Calculated properties

When orthorhombic Ca2Ni2Cd (space group #71) is calculated with DFT-r2SCAN, the net magnetic moment is 0.00 μB per atom.
When tetragonal TbCuAs2 (space group #129) (-0.75% biaxial strain in the (001) plane) is calculated with DFT-r2SCAN, the net magnetic moment is 1.52 μB per atom.
When Pt4Ge (space group P3m1) is calculated with r²SCAN+rVV10, the net magnetic moment is 0.00 μB per atom.
We ran DFT-r2SCAN on orthorhombic Ti6CoIr5 (space group #65) and found that its net magnetic moment is 0.00 μB per atom.
When tetragonal lanthanum cobalt oxyphosphide (LaCoPO) (space group #129) is calculated with MS0, the net magnetic moment is 0.13 μB per atom. In experiments on LaCoPO (P4/nmm), the saturation moment per atom is 0.075 μB (1111-type tetragonal, powder, 5 K, SQUID dc magnetization).
When orthorhombic CuPd2PtO6 (space group #65) is calculated with DFT-r2SCAN, the net magnetic moment is 0.09 μB per atom.
We ran SOGGA on monoclinic Fe2Pd2Ni3 (space group #12) (+1.6% biaxial strain in the (001) plane, other dimensions held) and found that its net magnetic moment is 1.19 μB per atom.
When hexagonal iron(II) oxide (FeO) (space group #194) (spins parallel) is calculated with DFT (LDA), the net magnetic moment is 1.98 μB per atom.